Simulation summary

According to HSE06 hybrid DFT, In3PO7 in R3m has a theoretical band gap of 3.84 eV.

At the r2SCAN with HSE06 band edges level, N on O's site in Sn(SeO3)2 in P21/c (site 4e at 0.35 0.65 0.58, in the growth that favours it most) shows an E_f(q = +1, EF = E_VBM) of 2.68 eV, an E_f(q = 0, EF = E_VBM) of 4.23 eV and an E_f(q = -1, EF = E_VBM) of 6.46 eV.

According to r2SCAN+DMFT at 600 K with a fixed double counting, paramagnetic, Ni5N in I4/m (double counting: fixed, bands: r2scan, kelvin: 600) has a DMFT bandgap Eg in the PM phase of 0.0 eV, a maximum persistent local moment μ_loc (one Cartesian component, paramagnetic DMFT) of 0.10 μ_B and a maximum root-mean-square z component of the instantaneous local moment in DMFT of 1.04 μ_B.

At the HSE06 hybrid DFT level, the point defect C(As) in CuAu-I GaAlAs2 shows a charge-state transition level (-/0) referenced to the VBM of 0.04 eV and a charge-state transition level (-/0) under the CBM of 1.80 eV.

At the r2SCAN meta-GGA level, Yb4Mg3H14 in P-62m shows a theoretical minimum vertical gap between the valence and conduction bands of 0.74 eV and a theoretical SOC-corrected band gap of 0.40 eV.

According to r2SCAN meta-GGA, CuInAl4S8 in R3m has a refractive index for light polarized perpendicular to the c axis of 2.514 and a refractive index for polarisation parallel to the c-axis of 2.535.

At the r2SCAN meta-GGA level, K2LiTaO4 in I-4 shows a basal-plane hole effective mass of 9.3 m_0.

According to HSE06 hybrid DFT, MnPS3 in C2/m has a theoretical band gap of 3.19 eV. As measured, it has a band gap of 3.0 eV.

At the r2SCAN meta-GGA level, Au2NiAl in P4/mmm shows an Au 5d electron count per atom (filled states) of 9.6, an Au 5d-band center vs. EF (occupied states) of -5.60 eV, a Ni 3d electron count per atom (filled states) of 8.9, a Ni 3d-band center vs. EF (occupied states) of -1.52 eV, an Al 3p electron count per atom (filled states) of 2.4 and an Al 3p-band center vs. EF (occupied states) of -4.90 eV.

According to r2SCAN meta-GGA, CaTc2Ge2 in C2/m has a formation enthalpy of -0.35 eV/atom.

At the r2SCAN meta-GGA level, V3SnN in Cmcm shows a mean atoms-in-molecules (AIM) basin volume for V of 11.2 Å^3, a mean atoms-in-molecules (AIM) basin volume for Sn of 25.0 Å^3 and a mean atoms-in-molecules (AIM) basin volume for N of 10.3 Å^3.

At the r2SCAN meta-GGA level, the (010) surface of CaBiVO5 in Pbca (top layer Bi, then O) shows a surface energy σ of 0.86 J/m2.

According to r2SCANh, CaSeO3 in P21/c (under biaxial strain of +1.5% in the (010) plane, other dimensions fixed) has a theoretical minimum direct band gap of 5.766 eV.

At the HSE06 hybrid DFT level, FrH2Cl in Pmmn shows a theoretical minimum vertical gap between the valence and conduction bands of 6.38 eV, a theoretical SOC-corrected band gap of 6.10 eV and a theoretical smallest same-k valence-to-conduction gap with SOC of 6.22 eV.

According to r2SCAN with spin–orbit coupling, Cs3Sb2I9 in P63/mmc has a r2SCAN-calculated gap including spin-orbit effects of 1.68 eV. Experiment gives Cs3Sb2I9 (layered perovskite, P-3m1) a band gap of 2.05 eV.

According to r2SCAN meta-GGA, the (010) surface of PbTi2SnO6 in Amm2 has a surface energy σ of 0.92 J/m2.

At the r2SCAN+rVV10 level, NaHgSb in P63mc shows an average Na Bader charge of 0.84 e, an average Hg Bader charge of -0.37 e and an average Sb Bader charge of -0.47 e.

At the r2SCAN meta-GGA level, NaH2PO4·2H2O in P212121 shows a specific heat at constant volume at 298 K of 1.15 J/g·K.

According to PET-MAD-S 1.6 (machine-learned potential), MgHg5Se4Te2 in P3m1 (under biaxial strain of +2% in the (0001) plane) has a mean atomic volume of 31.9 Å^3/atom.

At the r2SCAN+U level, LuTiF6 in Immm shows a conduction-band effective mass of 4.40 m_0.

At the r2SCAN meta-GGA level, Mg2Au3Ag4 in C2/m (at 5 GPa) shows a lattice parameter along the a axis of 9.252 angstrom, a b of 4.035 angstrom, a unit cell dimension c of 8.558 angstrom, a D_calc of 11.88 g/cm3, an average distance from each atom to its closest neighbor of 2.807 angstrom and a distance from gold to the closest atom in its first coordination shell of 2.789 angstrom.

At the r2SCAN meta-GGA level, Sr2Au3In4Sn in P-4m2 shows a DOS(EF) (with SOC) of 0.40 per eV per atom.

According to r2SCAN with HSE06 band edges, VP deposited on β-Ga2O3(001) (remark: this method failed its lab check) has an electron Schottky barrier of 0.03 eV and a hole Schottky barrier of 4.16 eV.

At the r2SCAN+rVV10 level, ReS2O9Cl in P-1 shows a conduction-band effective mass of 20.00 m_0.

According to DFT (PBEsol), NaRhSe2 in R-3m has a conduction-band effective mass of 0.25 m_0.

At the DFT (PBEsol) level, RbK3N4F2 in Cm (at 10 gigapascals) shows a lowest zone-centre optic mode frequency (negative when imaginary) of 80.41 cm⁻¹.

According to r2SCAN meta-GGA, Sc2MgZnGa2 in P-6m2 has an unscreened free-carrier plasma energy ħω_p of 3.59 eV, a minimum unscreened plasma energy over polarizations of 2.95 eV, a lowest bulk plasmon energy of 13.76 eV, a plasmonic quality factor −ε1/ε2 at 633 nm of 0.00, a solar-weighted absorptance of an optically thick sample of 46 % and a visible transmittance T_vis at a film thickness of 10 nm of 32 %.

At the HSE06 hybrid DFT level, K3Bi5(PO4)6 in C2/c shows a theoretical band gap of 5.62 eV.

At the r2SCAN+rVV10 with HSE06 band edges level, a film of cubic ZnS(110) on rhombohedral NaHoS2(10-14) (remark: 4f levels left out) shows a valence-band offset (film minus the substrate) of 0.398 eV and a conduction-band offset (film minus the substrate) of 0.692 eV.

According to r2SCAN+rVV10, the benitoite-type BaTiSi3O9(0001)/hexagonal MoTe2(0001) interface has an interface dipole potential of -0.137 eV.

According to r2SCAN with HSE06 band edges, the point defect Al(Ti) in baddeleyite-type TiO2 in P21/c has a charge-state transition level (0/+) referenced to the VBM of 0.46 eV, a charge-state transition level (0/+) under the CBM of 3.38 eV, a charge-state transition level (-/0) referenced to the VBM of 0.53 eV and a charge-state transition level (-/0) under the CBM of 3.31 eV.

At the HSE06 hybrid DFT level, LaNb7O12 in P21/c shows a theoretical band gap of 1.21 eV.